{"compound": "Ba2OSe", "space_group": "P3m1", "system": "on the lattice of Ba2OTe", "method": "r2SCAN", "calculated smallest valence-to-conduction band gap at the same k-point [eV]": 2.125}
{"compound": "3R-WS2", "space_group": "R3m", "system": "sheet, 3 layers", "method": "PBE+D3(BJ)", "cleavage energy E_cl [J/m2]": 0.59}
{"compound": "delafossite CuInO2", "space_group": "R-3m", "method": "r2SCAN", "remark": "without LO-TO splitting", "highest phonon wavenumber at q = 0 (without LO–TO splitting) [cm^-1]": 671, "experiment": "highest zone-centre phonon = 678 cm⁻¹ (3-layer polytype, powder, Raman)"}
{"compound": "CaCP2", "space_group": "R-3m", "method": "LDA", "lowest optical phonon frequency at Γ (imaginary shown as negative) [cm^-1]": 144.8}
{"compound": "MoCl4", "space_group": "P2/m", "method": "r2SCAN+rVV10", "cell volume per atom [A^3/atom]": 24.0}
{"compound": "hexagonal close-packed Ti", "system": "biaxially strained by +0.8% in the (0001) plane", "method": "WC", "lowest optical phonon frequency at Γ (imaginary shown as negative) [cm^-1]": 118.8}
{"compound": "A15 Ti3Sb", "system": "double counting: fixed, kelvin: 600", "method": "PBEsol+DMFT at 600 K with a fixed double counting, paramagnetic", "DMFT gap in the paramagnetic phase [eV]": 0.0, "ratio of the DMFT effective mass to the band mass": 1.3, "DMFT Sommerfeld coefficient C_el/T per formula unit [mJ/(mol K²)]": 23.2, "largest PM-state long-lived site magnetic moment along one axis calculated with DMFT [μB]": 0.3, "largest equal-time local moment ⟨m_z²⟩^(1/2) from dynamical mean-field theory (DMFT) [μB]": 1.70, "experiment": "Ti3Sb (Pm-3n): band gap = 0 eV (a metal, no gap)"}
{"compound": "YGeSbO6", "space_group": "P312", "method": "HSE06", "formation energy from the elements [eV atom⁻¹]": -2.23}
{"compound": "RbSrSb", "space_group": "P4/nmm", "method": "DD-RSH-CAM with spin-orbit coupling", "calculated E_g^dir − E_g (DD-RSH-CAM) [eV]": 0.00}
{"compound": "L12 LaPd3", "space_group": "Pm-3m", "system": "-3.6% biaxial strain in the (001) plane, other dimensions held", "method": "PET-OMAD-S (machine-learned potential)", "lowest optical phonon frequency at Γ (imaginary shown as negative) [cm^-1]": 70.49}
{"compound": "Y3CSb", "space_group": "Cmcm", "system": "wavelength: 633, thickness: 10", "method": "r2SCAN", "CIELAB chroma": 1, "solar absorptivity of a planar surface [%]": 62, "luminous transmittance T_lum at a film thickness of 10 nm [%]": 38, "bandwidth of hyperbolic dispersion [eV]": 0.00}
{"compound": "C15 NaPt2", "space_group": "Fd-3m", "method": "PBE", "cell volume per atom [A^3/atom]": 18.1, "experiment": "volume = 17.45 Å³/atom (diffraction)"}
{"compound": "W5Ti3", "space_group": "R32", "method": "r2SCAN", "C33 [GPa]": 271.8, "C44 [GPa]": 65.31, "polycrystalline Poisson's ratio ν (Hill average)": 0.408, "speed of sound (longitudinal, polycrystalline) [km/s]": 4.598, "polycrystalline transverse sound velocity [km/s]": 1.812, "Debye temperature from elastic constants [K]": 241.8}
{"compound": "PtSnSe", "space_group": "Pca21", "method": "r2SCAN", "conduction-band effective mass [m_0]": 0.18}
{"compound": "BaS", "space_group": "Pm-3m", "method": "r2SCAN", "theoretical density [g/cm³]": 4.99, "decomposition energy (negative if stable) [meV atom⁻¹]": 190, "cohesive energy [eV atom⁻¹]": 4.73, "experiment": "BaS (phase not stated): density = 4.25 g/cm³ (cubic); BaS (rock salt, Fm-3m): cohesive energy = 4.653 eV per atom"}
{"compound": "LaSbTe", "space_group": "Pnma", "method": "r2SCAN+D4", "total magnetic moment per atom [Bohr magnetons per atom]": 0.00}
{"compound": "Li2Be6GeN6", "space_group": "P-31m", "method": "r2SCAN", "theoretical density [g/cm³]": 3.53, "cohesive energy [eV atom⁻¹]": 4.80}
{"compound": "β-GaSe", "system": "shear strain of +1.12% between the [1-100] and [0001] directions", "method": "LDA", "orientationally averaged effective hole mass (harmonic average) [m_0]": 0.195, "ΔE vs. the undeformed cell [meV atom⁻¹]": 0.086, "τ [GPa]": 0.107, "experiment": "unstrained GaSe (hexagonal, P63/mmc): hole mass = 0.2 m_e (along c)"}
{"compound": "NaAsCO", "space_group": "R3m", "method": "r2SCAN", "calculated smallest valence-to-conduction band gap at the same k-point [eV]": 3.455}
{"compound": "CsBiP2S6", "space_group": "Pc", "method": "r2SCAN+rVV10", "theoretical density [g/cm³]": 3.70, "decomposition energy (negative if stable) [meV atom⁻¹]": 55, "cohesive energy [eV atom⁻¹]": 3.48}
{"compound": "AgBiS2", "space_group": "Fd-3m", "method": "PBE", "cell volume per atom [A^3/atom]": 22.7, "experiment": "AgBiS2 (P-3m1): volume = 22.79 Å³/atom (diffraction)"}
{"compound": "cubic RuTe2", "system": "(001) biaxial strain, ε_∥ = +3%, ε_⊥ = 0", "method": "r2SCAN", "calculated smallest valence-to-conduction band gap at the same k-point [eV]": 0.548}
{"compound": "ScAlNAs", "space_group": "P3m1", "method": "PW91", "conduction-band effective mass [m_0]": 0.90}
{"compound": "Hf2TiSb", "space_group": "I-4", "method": "r2SCAN", "signed spin polarisation of the current (majority +, minority −) [%]": 0.0, "smallest principal plasma frequency [eV]": 1.12, "maximum plasma frequency over all directions [eV]": 1.78, "electron mean free path–resistivity product λρ_0 [10⁻¹⁶ Ω m²]": 43.2, "ρλ along the best axis [10⁻¹⁶ Ω m²]": 28.3, "ρλ along the worst axis [10⁻¹⁶ Ω m²]": 58.7}
{"compound": "Ba2La2Mn4O11", "space_group": "Cmmm", "method": "r2SCAN", "formation energy from the elements [eV atom⁻¹]": -2.83}
{"compound": "ordered Sn0.5Si0.5P", "space_group": "R3m", "method": "r2SCAN", "theoretical density [g/cm³]": 3.55, "decomposition energy (negative if stable) [meV atom⁻¹]": 144}
{"compound": "ThSn4Sb5", "space_group": "R-3m", "method": "r2SCAN, for the best-conducting or the mean polarisation", "lowest plasmon energy for the most conductive or the average polarisation [eV]": 14.76}
{"compound": "USi", "space_group": "Cmcm", "method": "r2SCAN", "formation energy from the elements [eV atom⁻¹]": -0.23, "experiment": "USi (phase not stated): formation enthalpy = -20.2 kcal/mol (298 K)"}
{"compound": "stannite-type Cu2MgSnS4", "method": "DD-r2SCANH with spin-orbit coupling", "calculated band gap E_g [eV]": 1.48, "experiment": "band gap = 1.6 eV"}
{"compound": "La2PtSi2", "space_group": "C2/m", "method": "r2SCAN", "theoretical density [g/cm³]": 7.41, "decomposition energy (negative if stable) [meV atom⁻¹]": 16, "cohesive energy [eV atom⁻¹]": 5.64, "DOS at the Fermi level [per eV per atom]": 0.44}
{"compound": "CsAg3S2", "space_group": "R-3m", "method": "r2SCAN", "theoretical density [g/cm³]": 4.17, "decomposition energy (negative if stable) [meV atom⁻¹]": 31, "cohesive energy [eV atom⁻¹]": 3.04}
{"compound": "Sr4Te3O", "space_group": "Pm-3m", "method": "PBE", "remark": "doubtful: the cell and its end members may not have kept one structure", "enthalpy of mixing ΔH_mix from the Fm-3m end members SrO and SrTe [meV atom⁻¹]": 345.4}